{"formula": "In2GaAlAs4", "sg": "Pm", "xc": "hybrid DFT (HSE06)", "computed E_gap [eV]": 0.81}
{"formula": "ZnMn3O(PO4)3", "sg": "P21/m", "xc": "r²SCAN+U", "magnetic moment [μB per atom]": 0.20}
{"formula": "Cs2LiSb", "sg": "F-43m", "xc": "DFT (LDA)", "hole effective mass (harmonic mean over directions) [m_0]": 0.694}
{"formula": "MgCdO2", "sg": "Cm", "xc": "DFT (r2SCAN)", "wavenumber of the most intense infrared band [cm⁻¹]": 366, "I_IR of the strongest band [km/mol]": 362, "total infrared absorption intensity [km/mol]": 2040, "maximum polar LO phonon wavenumber [cm⁻¹]": 630}
{"formula": "ZrNF", "sg": "P21/c", "xc": "DFT (r2SCAN)", "hole effective mass along the c axis [m_0]": 0.65, "effective mass of holes in the b direction [m_0]": 0.75}
{"formula": "Ir on amorphous HfO2", "xc": "r²SCAN with HSE06 band edges", "remark": "a learned potential made the glass; doubtful", "hole barrier height [eV]": 3.14}
{"formula": "Zr5Pb3Te", "sg": "P63/mcm", "case": "tantalum at the zirconium position (TaZr) (8-fold site), 1/20 substitution", "xc": "SOGGA11", "density of states within about 0.4 eV of the Fermi energy [states/eV per atom]": 0.557}
{"formula": "Cu2SnF8", "sg": "C2/m", "xc": "DFT (r2SCAN)", "isochoric specific heat capacity (298 K) [kJ/(kg K)]": 0.579}
{"formula": "La3RhPdPtSn3", "sg": "P-6", "xc": "DFT (r2SCAN)", "Pd 4d electron count per atom (filled states)": 9.2, "occupied Pd 4d band centre relative to E_F [eV]": -3.28, "Pt 5d electron count per atom (filled states)": 8.9, "occupied Pt 5d band centre relative to E_F [eV]": -3.41, "Sn 5s electron count per atom (filled states)": 1.3, "occupied Sn 5s band centre relative to E_F [eV]": -7.44}
{"formula": "zinc-blende BAs", "case": "C_i diffusion, charge state -2", "xc": "RPA+ on r²SCAN's orbitals", "remark": "r2SCAN's gap at that k-point is only 0.44 eV in one structure, and the RPA is unsure at small gaps; r2SCAN's own value at that k-point differs by 0.54 eV from that with the cell's usual sampling, so the defect's levels disperse or its state differs; this method missed its lab check", "migration barrier at least along [0 0 1] [eV]": 1.41}
{"formula": "Zr3NiAu2Zn3", "sg": "P-62m", "xc": "DFT (r2SCAN)", "K_0 [GPa]": 139}
{"formula": "ZrTi4VN6", "sg": "R3", "xc": "DFT (r2SCAN)", "ΔE_f [eV atom⁻¹]": -1.69}
{"formula": "PdPtAl", "sg": "Pnma", "xc": "DFT (r2SCAN)", "computed E_gap [eV]": 0.00}
{"formula": "Sr5Ag4In", "sg": "P4/mmm", "xc": "DFT (r2SCAN)", "bulk resistivity times mean free path along the axis where the product is largest [×10⁻¹⁶ Ω m²]": 28.9}
{"formula": "Cs2BeGeTe4", "sg": "Cc", "xc": "r²SCAN+rVV10", "magnetic moment [μB per atom]": 0.00}
{"formula": "PbICl", "sg": "Pnma", "xc": "r²SCAN shifted to the HSE06 gap + spin-orbit coupling", "absorption threshold for vertical transitions at α = 1 μm⁻¹ [eV]": 2.77, "computed E_onset − E_g [eV]": 0.02, "absorption threshold for vertical transitions at α = 10 μm⁻¹ [eV]": 2.88, "direct absorption coefficient at 589 nm [per μm]": 0.00, "ideal solar cell efficiency for a 0.5 μm thick absorber with direct absorption only [%]": 7.5}
{"formula": "AuZnGaSe3", "sg": "Cm", "xc": "PET-MAD-S 1.6 (machine-learned potential)", "K_0 [GPa]": 53}
{"formula": "glassy La0.49Si0.39Al0.12O1.013N0.455", "xc": "DFT (r2SCAN)", "remark": "a learned potential made the glass", "formation energy [eV atom⁻¹]": -2.736}
{"formula": "TiMnGaC", "sg": "P63mc", "case": "(10-10) surface plane, t_film = 5.1 Å", "xc": "DFT (PBEsol)", "magnetic moment [μB per atom]": 0.35}
{"formula": "Nb2WReS8", "sg": "Pmm2", "xc": "r²SCAN+rVV10", "density of states within about 0.4 eV of the Fermi energy [states/eV per atom]": 0.449, "arithmetic mean of the Voigt and Reuss shear moduli [GPa]": 35.56, "polycrystalline Young's modulus (Hill) [GPa]": 88.27, "Poisson's ratio ν_H in the Hill approximation": 0.241}
{"formula": "pseudobrookite MgTi2O5", "xc": "HSE06, on the structure from r²SCAN", "HSE06 electronic dielectric constant": 4.30}
{"formula": "Cs2KTlBr6", "sg": "Fm-3m", "xc": "r²SCAN+rVV10", "DOS effective mass m_d* of the conduction band [m_0]": 0.44, "effective density of states at the conduction band edge at room temperature [cm^-3]": 7.3e+18, "energy offset of the second conduction band from the first [eV]": 3.38, "effective mass (holes) [m_0]": 2.4, "hole density-of-states effective mass [m_0]": 8.4, "effective density of states for holes at room temperature [cm^-3]": 6.1e+20}
{"formula": "CdGeAs2", "sg": "I-42d", "case": "using the CdGeP2 cell parameters", "xc": "DFT (r2SCAN)", "computed minimum direct band gap [eV]": 0.792, "experiment": "unstrained CdGeAs2 (I-42d): band gap 0.53 eV"}
{"formula": "C16H15BrN2OS2", "sg": "P-1", "xc": "r²SCAN+rVV10", "abs(C_Q) for Br [MHz]": 551, "highest pure quadrupole resonance frequency of bromine [MHz]": 276}